HfNb2Ni6Ga3 in Immm was studied in BEEF-vdW, where its volume equals 13.7 Å³/atom.
Within r²SCAN+rVV10, C10H24Cl4CuN4S2 in P-1, no. 2 is found to have a volume of 10.2 Å³/atom. As measured, it has a volume of 10.72 Å³/atom (293 K, diffraction).
Within MS-B86bl, rock-salt cadmium(II) telluride in Fm-3m, no. 225 is found to have a volume of 28.0 Å³/atom. As measured, CdTe (F-43m) has a volume of 34.01 Å³/atom (diffraction).
Within MS1, MgHg5SeTe5 in P3m1, no. 156 is found to have a volume of 33.4 Å³/atom.
A random alloy of Cu3Sb0.125As0.875S4 in I-42m was studied in r²SCAN, where its volume equals 18.3 Å³/atom.
Within r²SCAN, LiBa2TcO6 in Fm-3m, no. 225 is found to have a volume of 13.2 Å³/atom.
Within r²SCAN, Mg3Pd4Sn2 in P-3m1 is found to have a volume of 17.1 Å³/atom.
Within r²SCAN, La2YZn2Ga2 in R-3m is found to have a volume of 22.6 Å³/atom.
RuRh2In2Ga in I4/mmm, no. 139 was studied in HSE, where its volume equals 15.4 Å³/atom.
ilmenite-type calcium metastannate was studied in MACE-MPA-0 (machine-learned potential), where its volume equals 13.9 Å³/atom. Measurements on it find a volume of 13.29 Å³/atom (diffraction).
Ti2V3C4 in C2/m (at 12 GPa) was studied in HSE, where its volume equals 9.6 Å³/atom.
Within r²SCAN+rVV10, Cs2Rb3AgCl6 in C2/m, no. 12 is found to have a volume of 35.2 Å³/atom.